Calculated properties

According to rigid-ion Morse (force field), orthorhombic ZrCaO3 (+1.6% (010) biaxial strain) has a V/N of 13.2 Å^3/atom. In experiments on unstrained ZrCaO3 (Pnma), the volume is 12.87 Å³/atom (diffraction). According to PBEsol0, GaIn2BN4 in #121 has a V/N of 11.2 Å^3/atom. At the r2SCAN+D3(BJ) level, ZrS3 in #11 shows a V/N of 20.8 Å^3/atom. According to r2SCAN, CoGaF6 in #148 has a V/N of 11.6 Å^3/atom. According to r2SCAN, Ba4P2O in #64 has a V/N of 31.9 Å^3/atom. According to r2SCAN+rVV10, TaSnCu2Te5 in #13 has a V/N of 28.7 Å^3/atom. According to r2SCAN, Mg3Zn5Ga2 in C2/c has a V/N of 17.2 Å^3/atom. At the r2SCAN level, ReCa2RbN4 in #31 shows a V/N of 18.1 Å^3/atom.